Computed values

r2SCAN predicts that WV₂ [Fd-3m] has a bulk modulus of 248 GPa. PBE predicts that CeB₅ [P4/mmm] has a formation energy of -0.3 eV/atom. PBEsol predicts that ordered LaAs₀.₇₅P₀.₂₅ [Pm-3m] has a transverse speed of sound in a polycrystal of 2.672 km/s and an elastic Debye temperature of 290.8 K. PBE+D3(BJ) predicts that SrCd3O4 [Pm-3m] has a formation energy of -1.5 eV/atom. r2SCAN+rVV10 gives ordered Cs₀.₅K₀.₅Br [Fm-3m] a formation energy of -2.0 eV/atom. r2SCAN+rVV10 gives LiAg₃Te₄ [Pnma] a formation energy of -0.2 eV/atom. r2SCAN predicts that CaCuGa₃ [I4mm] has a share of sunlight that a flat surface absorbs of 35 %, a plasmonic quality −ε1/ε2 at 800 nm of 0.06, a reflectance at 800 nm of 59 %, a transmittance of daylight through a film 10 nm thick of 25 %, a contrast of the reflectance between polarisations at 800 nm of 11 points and a ratio of the second-greatest to the greatest of the three principal plasma energies of 1. PBE+D3(BJ) predicts that MoW3S8 [Imm2] (+1.6% biaxial strain in the (001) plane, other dimensions held) has a computed smallest direct gap of 1.557 eV. In experiments on Mo0.25W0.75S2 (alloy, P63/mmc), the band gap is 2.27 eV (1 layer, 300 K, scanning tunnelling spectroscopy). LDA gives cubic SiP₂ a density of states within about 0.4 eV of the Fermi level of 0.136 states/eV per atom. r2SCAN with spin-orbit coupling predicts that NaLiPb2 [R-3m] has a band gap by r2SCAN with spin-orbit coupling of 0.00 eV. r2SCAN gives LiMgZn₃P₃ [Cm] a formation energy of -0.5 eV/atom. GFN1-xTB (tight binding) gives wurtzite GaN [P63mc] (-0.75% biaxial strain in the (0001) plane) an energy relative to the unstrained cell of 0.987 meV/atom and a mean in-plane stress, positive in tension of -1.646 GPa. r2SCAN gives Si₄CGe₃ [R3m] a lattice constant a of 3.753 Å and a lattice constant c of 36.81 Å. r2SCAN+rVV10, Reuss's bound at 300 K predicts that K₄BeSb₂ [R-3m] has a Reuss bulk modulus at 300 K by r2SCAN with dispersion forces of 14 GPa. r2SCAN+rVV10 gives RbBaP [P4/nmm] a volume of 40 Å³/atom. r2SCAN predicts that LaNiPO [P4/nmm] has a volume of 17 Å³/atom. As measured, it has a volume of 16.58 Å³/atom (296 K, diffraction). PBEsol predicts that Sc₃TiN₄ [Pm-3m] has a formation energy of -2.0 eV/atom. PBEsol predicts that OsSe₂ [P4₂/mnm] has a density of 9.632 g/cm³, a mean distance to the nearest neighbour of 2.433 Å, a lattice constant a of 5.574 Å, a lattice constant c of 3.864 Å and a mean distance from the Se site to its 3 nearest neighbours of 2.445 Å. HSE06 predicts that Ga₂Al₂SbAs₃ [Fmm2] has a computed least direct gap of 1.49 eV and a computed band gap with spin-orbit coupling of 1.22 eV. r2SCAN+rVV10 predicts that BaCuGe [P6₃/mmc] has a formation energy of -0.4 eV/atom. a calculation of effective masses (r2SCAN on HSE06's structure, without spin-orbit coupling) gives LiMg₂Ta₃O₁₀ [Amm2] a hole mass in the heaviest direction of 5.21 mₑ, a holes' distance to the next band at their edge of 0.55 eV, an electrons' least distance to the next band, among the states near their edge of 0.52 eV and a holes' least distance to the next band, among the states near their edge of 0.09 eV. WC predicts that a 2D slab of SnTiSe₃Te (remark: doubtful) has a work function of 5.2 eV. r2SCAN+rVV10 gives PrGaSb2 [C2221] a density of 7.01 g/cm³, an energy above competing phases of 38 meV/atom and a states at Fermi level of 0.21 per eV per atom. PBE gives RbLiBe₂Cl₆ [C2/c] a computed least direct gap of 5.27 eV.